[HSE06] HgIn2Se4 in Pc, monoclinic: calculated minimum direct band gap = 1.48 eV, calculated E_gap with SO coupling = 1.36 eV; vs expt.: HgIn2Se4 (I-4): band gap 1.58 eV (experimental column of Table 2)
[r2SCAN] Ba3I2F4 in I4/mmm, tetragonal: calculated minimum direct band gap = 4.66 eV
[HSE06] CaSiF6 in R-3: calculated minimum direct band gap = 10.52 eV
[HSE06] KLiZnSe2 in I-4m2, tetragonal: calculated minimum direct band gap = 2.92 eV
[r2SCAN] Ra2AcPaO6 in C2/m, monoclinic: calculated minimum direct band gap = 3.62 eV
[HSE06] LaVOSe2 in C2/m, monoclinic: calculated minimum direct band gap = 0.82 eV
[HSE06] AgCuZnCl4 in Pc: calculated minimum direct band gap = 3.11 eV
[HSE06] LaB3O6 in R3, rhombohedral: calculated minimum direct band gap = 7.31 eV
[HSE06] Ba2LuTaO6 in Fm-3m: calculated minimum direct band gap = 5.07 eV, mass density = 8.19 g/cc, ΔE vs. competing phases = -75 meV atom⁻¹
[HSE06] ZrCuSiAs-type LaZnAsO in P4/nmm, tetragonal: calculated minimum direct band gap = 1.29 eV; vs expt.: band gap 1.5 eV (tetragonal ZrCuSiAs-type, quoted from earlier work)
[HSE06] KFeTe2 in C2/m, monoclinic: calculated minimum direct band gap = 1.35 eV
[HSE06] Ag4(PO4)I in P21/m, monoclinic: calculated minimum direct band gap = 1.91 eV
[HSEsol] Mg2Si in Fm-3m: calculated minimum direct band gap = 2.56 eV, mass density = 2.03 g/cc, ΔE vs. competing phases = -58 meV atom⁻¹; vs expt.: smallest direct gap 2.17 eV, density 1.94 g/cm³ (fluorite, 293 K)
[r2SCAN+U] Mn2VO5 in C2/c: calculated minimum direct band gap = 0.98 eV
[PBEsol] NaTiF5 in Immm: calculated minimum direct band gap = 4.18 eV
[HSE06] PbHgF4 in Fddd: calculated minimum direct band gap = 4.08 eV
[HSE06] CoBO3 in R-3c: calculated minimum direct band gap = 3.34 eV
[HSE06] pavonite (AgBi3S5): calculated minimum direct band gap = 1.12 eV; vs expt.: band gap 0.6 eV (polycrystal, 295 K, diffuse reflectance absorption edge)
[r2SCAN+U+rVV10] WCl4 in P-1: calculated minimum direct band gap = 1.15 eV
[r2SCAN+U] α-CoV2O6: calculated minimum direct band gap = 2.40 eV
[HSE06] FeCo2P6 in Pnnm, orthorhombic: calculated minimum direct band gap = 1.42 eV
[HSE06] LaSnF7 in Pmmn, orthorhombic: calculated minimum direct band gap = 7.04 eV
[HSE06] KHgBrCl in I4/mmm: calculated minimum direct band gap = 2.59 eV
[r2SCAN] Pb2CrO5 in C2/m: calculated minimum direct band gap = 2.17 eV